First-principles data

Cu₃Zn₄Ga [No. 51] by DFT (r2SCAN) → unscreened free-electron (Drude) plasma energy 7.45 eV, lowest bare plasma energy over all polarisations 6.87 eV, energy of the lowest plasmon mode 13.88 eV, −ε1/ε2 at 633 nm 0.42, αs (opaque sample) 24 %, fraction of daylight transmitted by a 10-nm-thick film 13 %
MgZr₃ [No. 187] by EAM (force field) → minimum optical phonon frequency ω_min at the Γ point (imaginary modes negative) 59.99 cm⁻¹
Sc₄RuAl [No. 15] by DFT (r2SCAN) → electronic density of states at the Fermi level N(EF) 0.95 per eV per atom
CaPb2O2Cl2, Sn substituting for Pb in a sheet, 1 in 10 by HSEsol (remark: doubtful) → ionization energy 6.5 eV
Li₂ZrP₂ [No. 164] by hybrid DFT (HSE06) → bulk elastic modulus 71 GPa
Au9CuIn2 [P4/mmm], neutral In vacancy, 24-atom cell by r²SCAN+SOC → near-Fermi-level density of states (DOS, window half-width ≈ 0.4 eV) 0.307 states/eV per atom
Ca₃MnN₃ [No. 63], at T = 600 K by DFT (r2SCAN) → κL along a 3.2 W/mK, LTC along the b-axis 3.7 W/mK, LTC along the c-axis 4.4 W/mK
NaHCN2 [Pbcm] by hybrid DFT (HSE06) → computed largest eigenvalue gap in the neighborhood of the Fermi level 5.572 eV, computed HOMO-LUMO gap 5.572 eV
Ag₅TeO₄ [No. 12] by DFT (r2SCAN) → plasma energy ħω_p 3.81 eV, Fermi-surface rms average of vF 9.31 ×10⁵ m/s, interconnect figure of merit ρλ 32.4 ×10⁻¹⁶ Ω m², minimum plasma energy ħω_p 1.60 eV, highest plasma frequency ωp in any direction 5.51 eV, ρ × λ (best axis) 16.4 ×10⁻¹⁶ Ω m²
Y(NO₃)₃ (100) [No. 14] by DFT (r2SCAN) → surface energy 0.0 J/m^2
Mn₅FeGe₃ [No. 193] by DFT (r2SCAN) → net magnetic moment μ 0.0 Bohr magnetons per atom
KZrS₂F [No. 11] by DFT (r2SCAN) → hole effective mass along the b axis 0.23 m_e, c-axis hole mass mh,c 6.8 m_e
ThMn12-type TiBe₁₂ by DFT (r2SCAN) → shear modulus 145 GPa, modulus of elasticity 317 GPa; vs measured: shear modulus 128 GPa (D2b), Young's modulus 294.9 GPa (polycrystal, nanoindentation)
orthorhombic Nb₃B₄ (001) on top of tin selenide (010) (Cmcm) by r²SCAN+rVV10 (remark: this method failed a lab check: work of separation) → W_sep 2.42 J/m^2
C₈H₁₄N₂O₇S₂ [No. 13] by r²SCAN+rVV10 → V/N 10 Å^3/atom
Pu₅Ga₃ [No. 140] by DFT (r2SCAN) → ρ × λ (worst axis) 40.8 ×10⁻¹⁶ Ω m², transport spin polarization -65 %
Sr₂La₄Sn₃O₂ [No. 139] by DFT (r2SCAN) → shear modulus 28.8 GPa, modulus of elasticity 73.3 GPa, lateral contraction ratio ν 0.27, volumetric mass density 5.62 g/cm^3, K 52.8 GPa, universal anisotropy factor AU 0.34
MgCo₂O₄ [No. 62] by DFT (r2SCAN) → phononic thermal conductivity κph parallel to the crystallographic a axis at room temperature from the BTE at the r2SCAN level 6.62 W/mK, lattice thermal conductivity along the b axis at room temperature (BTE, r2SCAN) 26.30 W/mK, c-axis phonon thermal conductivity κph at room temperature (Boltzmann transport equation, r²SCAN meta-GGA) 9.72 W/mK, κ-weighted median phonon MFP (r2SCAN, BTE, 300 K) 23.4 nm, isotope-pure κph at room temperature, averaged over directions (BTE, r2SCAN) 14.43 W/mK, proportion of heat-carrying phonon scattering due to four-phonon interactions in an r2SCAN BTE calculation at room temperature 8.6 %
KPbGeBr₅ [No. 15] by r²SCAN+rVV10 → computed minimum direct band gap with spin-orbit coupling 2.46 eV
Na₃AlSb₂ [No. 72] by r²SCAN+rVV10 → formation enthalpy -0.5 eV atom⁻¹
Ba8NiIn2 [C2/m] by DFT (r2SCAN) → energy above hull (E_hull) 80 meV/atom, cohesion energy 2.52 eV atom⁻¹, volumetric mass density 4.11 g/cm^3
FeRh5Zn2 [I4/mmm] by DFT (r2SCAN) → electronic density of states at the Fermi level N(EF) 0.59 per eV per atom
MgCo₆P₄ [No. 187] by DFT (r2SCAN) → rate of change of the top mode's frequency with pressure 4.1 cm-1/GPa, mode Grüneisen parameter γ(ω_max) 1.89, smallest Gruneisen parameter of phonon modes at 50 cm-1 and above 1.15, B 209 GPa
face-centered tetragonal In, Au substitutional (AuIn), 1/32 substitution by SevenNet-l3i5 (machine-learned potential) → substitutional energy -0.1 eV